Calculated properties

When LiBr (Fm-3m) is measured, the linear thermal expansion coefficient is 48.9 10⁻⁶/K (NaCl structure, 300 K, dilatometer), the Grüneisen parameter is 1.7 (298 K, thermal expansion), the heat capacity is 48.9 J/(mol K) (300 K) and the standard entropy is 74.06 J/(mol K) (B1, 298.15 K). Calculations on rock-salt LiBr (Fm-3m) with DFT-PBEsol yield an average linear thermal expansion coefficient at 300 K of 43.57 ×10⁻⁶ K⁻¹, a Grüneisen parameter at 300 K of 1.923, a molar heat capacity at constant pressure and 300 K of 50.64 J/(mol K) and a S at 298.15 K of 72.02 J/(mol K).
Calculations on cubic Sr1 Tl1 (Pm-3m) with DFT-PBEsol yield an average linear thermal expansion coefficient at 300 K of 20.32 ×10⁻⁶ K⁻¹, a Grüneisen parameter at 300 K of 1.442, a molar heat capacity at constant pressure and 300 K of 51.48 J/(mol K) and a S at 298.15 K of 109.38 J/(mol K).
Calculations on tetragonal Ge2 Ti2 W1 (P4/mbm) (element: Ge) with a learned potential, harmonic, on a structure that the potential relaxed and DFT didn't yield an upper edge divided by lower edge of the lowest-frequency gap in the phonon spectrum computed with a machine-learning force field (1 without a gap) of 1, a MLIP zero-point energy E_ZPE of 38.8 meV atom⁻¹, a S_vib (298 K, MLIP) of 140.5 J/(mol K), a germanium phonon band centre from a machine-learned interatomic potential of 219 cm-1 and a MLIP-predicted per-axis RMS thermal displacement of Ge atoms at 298 K of 0.060 Å.
Calculations on Ca3Mg4Si4 (Immm) with PBEsol, harmonic, at constant volume yield a constant-volume heat capacity at 298 K (PBEsol, harmonic approximation) of 250 J/(mol K).
As measured, PbS (Fm-3m) has a volume of 25.98 Å³/atom (200 K, diffraction) and a standard entropy of 91.2 J/(mol K) (298.15 K, evaluated compilation). Calculations on B1 lead sulfide (PbS) (temperature: 300) with PET-MAD, anharmonic (SCPH), at 300 K, on a structure that the potential relaxed and DFT didn't yield a MLIP-based SCPH volume V at T = 300 K of 27.33 Å^3/atom and a lattice vibrational entropy at T = 300 K (SCPH, ML force field) of 91.0 J/(mol K).
With DFT-PBEsol, we obtain for cubic ordered ScSe0.25S0.75 (Pm-3m) an average linear thermal expansion coefficient at 300 K of 13.31 ×10⁻⁶ K⁻¹, a Grüneisen parameter at 300 K of 1.945, a molar heat capacity at constant pressure and 300 K of 47.24 J/(mol K) and a S at 298.15 K of 57.18 J/(mol K).
With PBEsol, harmonic, at constant volume, we obtain for trigonal Ba1 Cd2 Sb2 (P-3m1) (element: Ba) a constant-volume heat capacity at 298 K (PBEsol, harmonic approximation) of 122.5 J/(mol K).
Experimentally, K2S (Fm-3m) has a heat capacity of 74.68 J/(mol K) (298.15 K). With DFT-PBEsol, we obtain for K2S (Fm-3m) a min. optical phonon freq. at Γ (imag. as negative) of 126.9 cm-1, an average linear thermal expansion coefficient at 300 K of 27.04 ×10⁻⁶ K⁻¹, a Grüneisen parameter at 300 K of 1.346, a molar heat capacity at constant pressure and 300 K of 74.73 J/(mol K) and a S at 298.15 K of 118.44 J/(mol K).
Calculations on trigonal sodium lanthanum sulfide (NaLaS2) (P-3m1) with PBEsol, harmonic yield a top-to-bottom frequency ratio of the lowest-lying gap in the PBEsol phonon spectrum (1 when there is no gap) of 1, an E_ZPE from PBEsol phonons of 29.6 meV atom⁻¹ and a vibrational contribution to the entropy at T = 298 K from DFT-PBEsol of 138.0 J/(mol K).
Calculations on cubic Gd1 Na3 O3 (Pm-3m) with a learned potential, harmonic, at constant volume, on a structure that the potential relaxed and DFT didn't yield a harmonic heat capacity at 298 K by a learned potential of 151.2 J/(mol K).
Calculations on monoclinic Cr1 F8 H2 Na2 (C2/m) with harmonic phonons (r2SCAN+U, with PBEsol+U's Born charges) yield an average phonon frequency (r2SCAN+U) of 476 cm-1, a highest lattice vibrational frequency from r2SCAN with a Hubbard U correction of 3326 cm-1, a zero-point vibrational energy (ZPVE) calculated with r2SCAN+U of 88.6 meV atom⁻¹ and a r2SCAN+U harmonic constant-volume heat capacity at 298 K of 243 J/(mol K).
Calculations on tetragonal Cd2 Mg1 Te3 (I-4m2) with PET-OMAD-S (machine-learned potential) yield a min. optical phonon freq. at Γ (imag. as negative) of 33.61 cm-1, an average linear thermal expansion coefficient at 300 K of 6.442 ×10⁻⁶ K⁻¹, a Grüneisen parameter at 300 K of 0.628, a molar heat capacity at constant pressure and 300 K of 144.96 J/(mol K) and a S at 298.15 K of 269.82 J/(mol K).
Calculations on monoclinic magnesium perchlorate (Mg(ClO4)2) (P21/c) with PBEsol, quasi-harmonic to first order, at constant pressure, with the electrons' part, if any yield a Cp at 300 K (PBEsol) of 183 J/(mol K).
Calculations on tetragonal ordered ZnTe0.5Se0.5 (P-4m2) with DFT-PBEsol yield an average linear thermal expansion coefficient at 300 K of 7.817 ×10⁻⁶ K⁻¹, a Grüneisen parameter at 300 K of 0.849, a molar heat capacity at constant pressure and 300 K of 48.04 J/(mol K) and a S at 298.15 K of 77.50 J/(mol K).
With a learned potential, quasi-harmonic to first order, at constant pressure, on a structure that the potential relaxed and DFT didn't, we obtain for monoclinic Cu6 Mg1 Pr2 (C2/m) a MLIP-predicted specific heat at constant pressure at 300 K of 221.4 J/(mol K).
With PBEsol, quasi-harmonic to first order, at constant pressure, we obtain for cubic Tl7 Tm1 (Fm-3m) a Cp at 300 K (PBEsol) of 211.2 J/(mol K).
Calculations on cubic As1 Ni1 Se1 (P213) with PET-OMAD-S (machine-learned potential) yield a min. optical phonon freq. at Γ (imag. as negative) of 96.59 cm-1, an average linear thermal expansion coefficient at 300 K of 12.27 ×10⁻⁶ K⁻¹, a Grüneisen parameter at 300 K of 1.710, a molar heat capacity at constant pressure and 300 K of 71.49 J/(mol K) and a S at 298.15 K of 93.81 J/(mol K).
When CdGeP2 (I-42d) is measured, the linear thermal expansion coefficient is 3.2 10⁻⁶/K (300 K) and the standard entropy is 135.6 J/(mol K). Calculations on chalcopyrite cadmium germanium phosphide (CdGeP2) (I-42d) with PET-OMAD-S (machine-learned potential) yield a min. optical phonon freq. at Γ (imag. as negative) of 57.83 cm-1, an average linear thermal expansion coefficient at 300 K of 5.202 ×10⁻⁶ K⁻¹, a Grüneisen parameter at 300 K of 0.664, a molar heat capacity at constant pressure and 300 K of 89.64 J/(mol K) and a S at 298.15 K of 123.16 J/(mol K).
Calculations on inverse perovskite Ti3InN with DFT-PBEsol (remark: doubtful: differences from other cells or methods may come from unequal k-meshes, smearings or other settings) yield an average linear thermal expansion coefficient at 300 K of 7.858 ×10⁻⁶ K⁻¹, a Grüneisen parameter at 300 K of 1.597, a molar heat capacity at constant pressure and 300 K of 107.40 J/(mol K) and a S at 298.15 K of 126.25 J/(mol K).
Calculations on AlB2-type ThAl2 with r2SCAN, harmonic, at constant volume yield a harmonic vibrational heat capacity at 298 K calculated with r2SCAN of 67.8 J/(mol K).
With a learned potential, harmonic, at constant volume, on a structure that the potential relaxed and DFT didn't, we obtain for ullmannite-type IrSbS (element: Sb) a harmonic heat capacity at 298 K by a learned potential of 67.2 J/(mol K).
With a learned potential, harmonic, at constant volume, on a structure that the potential relaxed and DFT didn't, we obtain for hexagonal Hf1 Ir1 Si1 (P-62m) a harmonic heat capacity at 298 K by a learned potential of 67.5 J/(mol K).
Calculations on cubic ordered AlSb0.25P0.75 (P-43m) with DFT-PBEsol yield an average linear thermal expansion coefficient at 300 K of 3.366 ×10⁻⁶ K⁻¹, a Grüneisen parameter at 300 K of 0.487, a molar heat capacity at constant pressure and 300 K of 42.74 J/(mol K) and a S at 298.15 K of 48.86 J/(mol K).